Computed values

triclinic Fe3Al2Ge3 (space group P-1) | r2SCAN meta-GGA (remark: metallic, and in good metals electrons carry most of the heat) | ratio of bulk modulus to shear modulus 1.22 | longitudinal wave speed cL 5.70 km/s | transverse sound velocity 3.57 km/s | average elastic wave velocity vm 3.93 km/s | θD 492 K | lower limit of lattice thermal conductivity 1.3 W/mK
Ni4Pt5 (space group I4/mmm) | r2SCAN meta-GGA (remark: metallic, and in good metals electrons carry most of the heat) | ratio of bulk modulus to shear modulus 2.53 | longitudinal wave speed cL 4.61 km/s | transverse sound velocity 2.35 km/s | average elastic wave velocity vm 2.63 km/s | θD 329 K | lower limit of lattice thermal conductivity 0.91 W/mK
rhombohedral barium hexafluoroiridate(IV) (space group R-3) | r2SCAN meta-GGA | ratio of bulk modulus to shear modulus 1.72 | longitudinal wave speed cL 3.46 km/s | transverse sound velocity 1.98 km/s | average elastic wave velocity vm 2.20 km/s | θD 270 K | lower limit of lattice thermal conductivity 0.70 W/mK
tetragonal CoPdZn6 (space group P4/mmm) | r2SCAN meta-GGA (remark: metallic, and in good metals electrons carry most of the heat) | ratio of bulk modulus to shear modulus 2.72 | longitudinal wave speed cL 4.66 km/s | transverse sound velocity 2.31 km/s | average elastic wave velocity vm 2.60 km/s | θD 326 K | lower limit of lattice thermal conductivity 0.92 W/mK
orthorhombic digold trioxide (space group Fdd2) | r2SCAN meta-GGA | ratio of bulk modulus to shear modulus 2.28 | longitudinal wave speed cL 3.85 km/s | transverse sound velocity 2.03 km/s | average elastic wave velocity vm 2.26 km/s | θD 285 K | lower limit of lattice thermal conductivity 0.79 W/mK
orthorhombic aluminum trifluoride (space group Cmmm) | r2SCAN meta-GGA | ratio of bulk modulus to shear modulus 1.82 | longitudinal wave speed cL 7.42 km/s | transverse sound velocity 4.18 km/s | average elastic wave velocity vm 4.65 km/s | θD 598 K | lower limit of lattice thermal conductivity 1.6 W/mK
monoclinic MnRh2Te2Se2 (space group C2/m) | r2SCAN meta-GGA (remark: metallic, and in good metals electrons carry most of the heat) | ratio of bulk modulus to shear modulus 2.09 | longitudinal wave speed cL 3.89 km/s | transverse sound velocity 2.10 km/s | average elastic wave velocity vm 2.35 km/s | θD 251 K | lower limit of lattice thermal conductivity 0.58 W/mK
orthorhombic SrCdGe (space group Pnma) | r2SCAN meta-GGA (remark: metallic, and in good metals electrons carry most of the heat) | ratio of bulk modulus to shear modulus 1.61 | longitudinal wave speed cL 3.89 km/s | transverse sound velocity 2.27 km/s | average elastic wave velocity vm 2.52 km/s | θD 254 K | lower limit of lattice thermal conductivity 0.54 W/mK
full-Heusler TiMnRh2 | r2SCAN meta-GGA (remark: metallic, and in good metals electrons carry most of the heat) | ratio of bulk modulus to shear modulus 2.34 | longitudinal wave speed cL 5.90 km/s | transverse sound velocity 3.08 km/s | average elastic wave velocity vm 3.44 km/s | θD 422 K | lower limit of lattice thermal conductivity 1.1 W/mK
Hf3IrN (space group Cmcm) | r2SCAN meta-GGA (remark: metallic, and in good metals electrons carry most of the heat) | ratio of bulk modulus to shear modulus 2.03 | longitudinal wave speed cL 4.70 km/s | transverse sound velocity 2.56 km/s | average elastic wave velocity vm 2.86 km/s | θD 335 K | lower limit of lattice thermal conductivity 0.85 W/mK
orthorhombic ScMo3 (space group Immm) | r2SCAN meta-GGA (remark: metallic, and in good metals electrons carry most of the heat) | ratio of bulk modulus to shear modulus 2.72 | longitudinal wave speed cL 5.75 km/s | transverse sound velocity 2.85 km/s | average elastic wave velocity vm 3.20 km/s | θD 374 K | lower limit of lattice thermal conductivity 0.98 W/mK
rock salt cadmium(II) selenide | r2SCAN meta-GGA | ratio of bulk modulus to shear modulus 2.06 | longitudinal wave speed cL 4.09 km/s | transverse sound velocity 2.22 km/s | average elastic wave velocity vm 2.48 km/s | θD 260 K | lower limit of lattice thermal conductivity 0.59 W/mK [measured: CdSe (P63mc): longitudinal speed of sound = 3.68 km/s (polycrystal, 295 K, ultrasonic pulse-echo), transverse speed of sound = 1.622 km/s (polycrystal, 295 K, ultrasonic pulse-echo), mean speed of sound = 1.831 km/s (polycrystal, 295 K, ultrasonic pulse-echo), Debye temperature = 181 K]
olivine-type cobalt(III) phosphate | r2SCAN+U | ratio of bulk modulus to shear modulus 1.14 | longitudinal wave speed cL 6.03 km/s | transverse sound velocity 3.84 km/s | average elastic wave velocity vm 4.22 km/s | θD 562 K | lower limit of lattice thermal conductivity 1.5 W/mK
monoclinic YScO2(O2) (space group Cm) | r2SCAN meta-GGA | ratio of bulk modulus to shear modulus 2.30 | longitudinal wave speed cL 7.62 km/s | transverse sound velocity 4.00 km/s | average elastic wave velocity vm 4.47 km/s | θD 586 K | lower limit of lattice thermal conductivity 1.7 W/mK
monoclinic germanium oxide (space group C2/c) | r2SCAN meta-GGA | ratio of bulk modulus to shear modulus 1.88 | longitudinal wave speed cL 3.75 km/s | transverse sound velocity 2.09 km/s | average elastic wave velocity vm 2.33 km/s | θD 259 K | lower limit of lattice thermal conductivity 0.62 W/mK [measured: GeO2 (amorphous): longitudinal speed of sound = 3.61 km/s (290 K), transverse speed of sound = 2.21 km/s (290 K), Debye temperature = 309 K (low-temperature limit)]
Zr5S2 (space group C2/c) | r2SCAN meta-GGA (remark: metallic, and in good metals electrons carry most of the heat) | ratio of bulk modulus to shear modulus 2.70 | longitudinal wave speed cL 5.46 km/s | transverse sound velocity 2.72 km/s | average elastic wave velocity vm 3.05 km/s | θD 337 K | lower limit of lattice thermal conductivity 0.83 W/mK